LDA gives trigonal HfZr₂MoN₄ [P3m1, trigonal] a D(E) averaged from about 0.2 eV below to about 0.2 eV above EF of 0.544 states/eV per atom.
r²SCAN+SOC predicts that orthorhombic MnGa₄ [Pnnm, orthorhombic] (remark: not the ground state) has a D(E) averaged from about 0.2 eV below to about 0.2 eV above EF of 0.372 states/eV per atom, a largest atomic spin magnetic moment of 3.771 μ_B and a maximum absolute local orbital moment of 0.010 μ_B. When MnGa4 (cubic PtHg4 type, Im-3m) is measured, the ordered moment is 0.8 μB (for Mn, 1.5 K, neutron powder diffraction).
PBEsol+SOC predicts that a (001) slab of MgTaGe (approximately 14 Å thick, indexed in the ordered unit cell, with Al on the outermost Mg sites) has a D(E) averaged from about 0.2 eV below to about 0.2 eV above EF of 0.472 states/eV per atom.
LDA gives monoclinic Ti₅Al₂ [C2/m, monoclinic] (at a pressure of 3 GPa) a D(E) averaged from about 0.2 eV below to about 0.2 eV above EF of 1.001 states/eV per atom.
PBEsol+SOC gives tetragonal Hf₅Co₄Pd [P4/mmm, tetragonal] a D(E) averaged from about 0.2 eV below to about 0.2 eV above EF of 1.004 states/eV per atom, a largest atomic spin magnetic moment of 0.745 μ_B and a maximum absolute local orbital moment of 0.055 μ_B.
OFR2 gives CoGa2Al6 [Immm] a D(E) averaged from about 0.2 eV below to about 0.2 eV above EF of 0.252 states/eV per atom.
LDA predicts that rhombohedral SnPd₃Te₆ [R3m, rhombohedral] has a D(E) averaged from about 0.2 eV below to about 0.2 eV above EF of 0.478 states/eV per atom.
PBEsol predicts that the (001) surface of Zr3Cu4Al2 [C2/m] (14.1 Å film) has a D(E) averaged from about 0.2 eV below to about 0.2 eV above EF of 0.896 states/eV per atom.
PBEsol predicts that rhombohedral Co₃NiS₆ [R3̄, rhombohedral] has a D(E) averaged from about 0.2 eV below to about 0.2 eV above EF of 0.557 states/eV per atom.
vdW-DF3-opt1 gives WCu2Ag [P4/mmm] a D(E) averaged from about 0.2 eV below to about 0.2 eV above EF of 0.557 states/eV per atom and a Fermi-surface average of vF of 4.866 10⁵ m/s.
r2SCAN predicts that tetragonal Mn₃Co₄Sn [P4/mmm, tetragonal] has a D(E) averaged from about 0.2 eV below to about 0.2 eV above EF of 0.777 states/eV per atom and a largest atomic spin magnetic moment of 3.295 μ_B.
SOGGA gives monoclinic Rh₄Co(001) [C2/m, monoclinic] (11.2-Å-thick slab) a D(E) averaged from about 0.2 eV below to about 0.2 eV above EF of 1.700 states/eV per atom, a spin polarisation near the Fermi level of -7.06 % and a largest atomic spin magnetic moment of 1.737 μ_B.